At the r2SCAN meta-GGA level, AlPaGeO₆ (space group #163) shows an electric field gradient (EFG) Vzz at germanium nuclei of 0.96 ×10²¹ V/m², an electric field gradient asymmetry η at the germanium nucleus of 0.00, a Ge quadrupolar coupling magnitude of 4.57 MHz, a frequency of the uppermost Ge NQR line of 0.761 MHz, an electric field gradient (EFG) Vzz at oxygen nuclei of 5.64 ×10²¹ V/m² and an electric field gradient asymmetry η at the oxygen nucleus of 0.92.
According to MS-B86bl, ScAlPAs (space group R3m) (-1% biaxial strain in the (11-20) plane) has a ΔE vs. the undeformed cell of 1.858 meV/atom and an average in-plane normal stress (+ tensile, − compressive) of -1.152 GPa.
According to r²SCAN+U, Co2As2O7 (space group Cm) has a mean phonon frequency ⟨ω⟩ for Co atoms of 186 1/cm, a mean phonon frequency ⟨ω⟩ for As atoms of 326 1/cm and a mean phonon frequency ⟨ω⟩ for O atoms of 461 1/cm.
According to r2SCAN meta-GGA, La₁₀Sn₄O₃ (space group #139) has a ΔSC of 0.45 meV, a relative variation of the superconducting energy gap Δ of 30 %, a London penetration length of 80 nm, a coherence length ξ of 98 nm, an electronic specific heat coefficient γ including electron-phonon enhancement of 57 mJ/(K² mol of formula units) and a N(EF) for both spins of 0.84 per eV per atom.
According to r2SCAN meta-GGA, CuGaGeS₄ (space group #82) has an in-plane (ab) hole effective mass of 1.2 m₀ and a c-axis hole mass mh,c of 1.4 m₀.
According to HSE06 with spin–orbit coupling, BiS₂ (bismuth disulfide) (space group #12) has a σ/τ at zero doping and T = 900 K of 0.0026 ×10¹⁸ per Ω m s.
At the r²SCAN+rVV10 with HSE06 band edges level, a TiSi(210) contact to rhombohedral Al₂O₃(011̄2) (remark: this method failed a lab check: a barrier's change between two metals on one substrate) shows an n-type Schottky barrier height of 3.52 eV and a p-type Schottky barrier height of 4.67 eV.
Experimentally, unstrained SrCuO2 (Cmcm) has a highest zone-centre phonon of 580 cm⁻¹ (single crystal, polarized far-infrared reflectivity fit). At the GGA-PBEsol level, SrCuO₂ (space group #63) (+1.2% shear deformation between [010] and [001]) (remark: without LO-TO splitting) shows a maximum zone-center phonon frequency (no LO-TO splitting) of 577 1/cm.
At the r2SCAN meta-GGA level, Y₂Ir₂Ga (space group #71) shows a bulk elastic modulus of 133 GPa.
According to r2SCAN meta-GGA, Ca₄AuSnN₂ (space group #38) has a width of the hyperbolic frequency range of 0.91 eV and an avg. Im ε_inter for λ from 800 to 2500 nm of 7.2.
According to r2SCAN meta-GGA, Hf2AgIn (space group P4/mmm) has a Hf 5d electron count per atom (filled states) of 3.1, an occupied Hf 5d band centre relative to EF of -1.86 eV, an Ag 4d electron count per atom (filled states) of 9.7, an occupied Ag 4d band centre relative to EF of -5.44 eV, an In 5s electron count per atom (filled states) of 1.0 and an occupied In 5s band centre relative to EF of -6.41 eV.
According to GAM, Sr₂Au₂InGa₅ (space group #5) has an average volume per atom of 23.6 Å³/atom.
At the r2SCAN meta-GGA level, Y₃CS₂ (space group #12) shows an average volume per atom of 19.7 Å³/atom.
At the MN15 level, RbNbO3 (space group R3m) shows a computed bandgap energy of 5.76 eV.
According to r2SCAN meta-GGA, Cu6GeWS8 (space group P63mc) has a dω_max/dP of 0.0 cm-1/GPa, a Grüneisen parameter of the highest-frequency mode of 0.00, a minimum mode Grüneisen parameter for frequencies at or above 50 cm-1 of -0.9 and a bulk modulus (K) of 66 GPa.
At the r2SCAN meta-GGA level, Y₂RuIr (space group #225) shows a plasma frequency ωp of 6.56 eV, a Fermi velocity vF (rms) of 8.60 ×10⁵ m/s and a product of electrical resistivity ρ and carrier mean free path λ of 10.1 ×10⁻¹⁶ Ω m².
At the r2SCAN meta-GGA level, Ba₃CaAm₂O₉ (space group #164) shows a convex hull distance ΔE_hull of 0.0 meV/atom, an E_coh per atom of 5.52 eV per atom, a calculated density of 7.37 g/cm^3 and a ΔHf (incl. SOC) of -3.048 eV per atom.
At the rev-vdW-DF2 level, YAlCO (space group R-3m) shows a magnetic moment of 0.00 μ_B/atom.
At the r²SCAN and r²SCAN+rVV10 level, SrAg₂(CO₃)₂ (space group #147) shows a static dielectric constant ε0 of 6.9.
At the r²SCAN shifted to the HSE06 gap level, Tl₄CaU₃O₁₂ (space group #229) shows a direct optical absorption onset E_onset at 10 μm⁻¹ of 3.75 eV, a direct contribution to the absorption coefficient at 589 nm of 0.00 per μm and an ideal PCE at 0.5 μm absorber thickness (direct transitions only) of 1.5 %.
Experiment gives Ni (Fm-3m) a longitudinal speed of sound of 5.8 km/s (isotropic material), a transverse speed of sound of 3080 m/s (fcc) and a Debye temperature of 450 K (low-temperature value). At the r²SCAN+D3 level, gamma-nickel shows a longitudinal sound speed of 6.36 km/s, a speed of sound (shear) of 3.48 km/s and a ΘD of 524 K.
At the r2SCAN meta-GGA level, LaPtAg (space group #62) shows a La 5d electron count per atom (filled states) of 2.1, an occupied La 5d band centre relative to EF of -2.79 eV, a La 4f electron count per atom (filled states) of 0.2, an occupied La 4f band centre relative to EF of -2.49 eV, a Pt 5d electron count per atom (filled states) of 9.0 and an occupied Pt 5d band centre relative to EF of -3.17 eV.
At the r²SCAN with HSE06 band edges level, lanthanum replacing calcium (La_Ca) in calcio-olivine (calcium orthosilicate) (multiplicity 4, Wyckoff letter c, fractional position 0.22, 0.25, 0.49) (remark: further charges may be stable) shows an unpaired-electron count n_unp at a net charge of +1 of 0.00 and an unpaired-electron count n_unp at a net charge of 0 of 1.
According to HSE06 hybrid DFT, melt-quenched amorphous La₀.₅₁Si₀.₃₆Al₀.₁₃O₁.₂₂N₀.₃₁ (remark: a learned potential made the glass) has a computed band gap Eg including band-tail states of 4.347 eV.